First-principles data

According to HSE, M'-type YTaO₄ has a calculated least direct gap of 6.14 eV. Experimentally, YTaO4 (C2/c) has a band gap of 5.0 eV (transmittance). According to r²SCAN, LuBiO3 (R-3) has a calculated least direct gap of 2.99 eV and a calculated band gap with spin-orbit coupling of 2.73 eV. At the HSE level, C₆H₈CoO₄ (P2/c) shows a calculated least direct gap of 5.22 eV. According to HSE, Cs3Tl(SO4)2 (P-3m1) has a calculated least direct gap of 5.97 eV, a calculated band gap with spin-orbit coupling of 5.30 eV and a calculated least direct gap with spin-orbit coupling of 5.52 eV. At the HSE level, LaZr₃N₅ (C2/m) shows a calculated least direct gap of 0.72 eV and a calculated band gap with spin-orbit coupling of 0.50 eV. According to HSE, HfZr₃O₈ (P1) has a calculated least direct gap of 5.74 eV, a calculated band gap with spin-orbit coupling of 5.53 eV and a calculated least direct gap with spin-orbit coupling of 5.73 eV. At the HSE level, Cs₂NbAtBr₅ (Fmm2) shows a calculated least direct gap of 1.37 eV. According to HSE, C9H9F3N2O3S (P21) has a calculated least direct gap of 4.57 eV and a calculated band gap with spin-orbit coupling of 4.56 eV. According to r²SCAN, GdSc₃(BO₃)₄ (R32) has a calculated least direct gap of 3.97 eV. At the HSE level, RbCuPuS₃ (Cmcm) shows a calculated least direct gap of 1.56 eV. According to HSE, Ba₄GeP₄ (P4̄3n) has a calculated least direct gap of 1.68 eV and a calculated band gap with spin-orbit coupling of 1.65 eV. According to HSE, Na4LiBiO5 (C2/m) has a calculated least direct gap of 2.61 eV, a calculated band gap with spin-orbit coupling of 2.50 eV and a calculated least direct gap with spin-orbit coupling of 2.64 eV. At the HSE level, HfMo2O8 (P213) shows a calculated least direct gap of 5.09 eV and a calculated band gap with spin-orbit coupling of 4.99 eV. At the r2SCAN+rVV10 level, cubic SrF₂ (Fm3̄m) shows a calculated least direct gap of 7.63 eV. At the r2SCAN+rVV10 level, MgHg2CdS4 (I-42m) shows a calculated least direct gap of 1.12 eV and a calculated band gap with spin-orbit coupling of 1.10 eV. At the HSE level, YAl₆Si₁₈O₂N₃₀ (P1) shows a calculated least direct gap of 1.10 eV. At the HSE level, Na₂Cr₂USe₆ (C2/m) shows a calculated least direct gap of 1.67 eV. According to HSE06+D3, KFeO2 (Pbca) has a calculated least direct gap of 4.76 eV. At the GW (G0W0@r2SCAN) level, ZrS₂ (R3̄m) shows a calculated least direct gap of 2.65 eV, a quasiparticle weight at valence top of 0.75, a quasiparticle weight at conduction bottom of 0.76, a calculated band gap with spin-orbit coupling of 1.88 eV and a calculated least direct gap with spin-orbit coupling of 2.63 eV. As measured, ZrS2 (P-3m1) has a band gap of 1.78 eV (single crystal, optical absorption). According to HSE, SiTe (R3m) has a calculated least direct gap of 0.37 eV. According to HSE, LaAgZnAs₂ (P3m1) has a calculated least direct gap of 0.79 eV and a calculated band gap with spin-orbit coupling of 0.73 eV. At the DD-RSH-CAM with spin-orbit coupling level, KPb₂Cl₅ (P2₁/c) (cell and ions relaxed in r2SCAN+rVV10) (remark: it relaxed far from the starting structure) shows a calculated least direct gap of 5.12 eV. In experiments on it, the band gap is 4.79 eV (monoclinic). At the HSE level, NaAu₂F₇ (C2/c) shows a calculated least direct gap of 4.31 eV, a calculated band gap with spin-orbit coupling of 4.10 eV and a calculated least direct gap with spin-orbit coupling of 4.15 eV. According to HSE, tetragonal Sr₂NiWO₆ has a calculated least direct gap of 4.33 eV. In the lab, it shows a band gap of 3.3 eV (powder, UV-vis diffuse reflectance). At the r²SCAN level, BaMn₃Se₄ (I4̄2m) shows a calculated least direct gap of 1.38 eV. At the HSE level, C₇H₇MnN₇O (Cc) shows a calculated least direct gap of 2.51 eV. At the HSE level, SnGe(PO4)2 (C2/m) shows a calculated least direct gap of 5.54 eV, a calculated band gap with spin-orbit coupling of 5.23 eV and a calculated least direct gap with spin-orbit coupling of 5.48 eV. At the HSE level, LiAm(CO₃)₂ (C2/c) shows a calculated least direct gap of 3.39 eV. At the HSE level, CsBe₂(BO₃)F₂ (R32) shows a calculated least direct gap of 7.84 eV and a calculated band gap with spin-orbit coupling of 7.82 eV. Experimentally, CsBe2(BO3)F2 (R32) has an optical gap of 8.23 eV (UV absorption edge). At the HSE level, SrPd₃O₆ (Cmmm) shows a calculated least direct gap of 1.11 eV. At the HSE level, RbNaTcCl₆ (P3̄1c) shows a calculated least direct gap of 3.40 eV. According to HSE, KLiMnS₂ (I4̄m2) has a calculated least direct gap of 3.90 eV.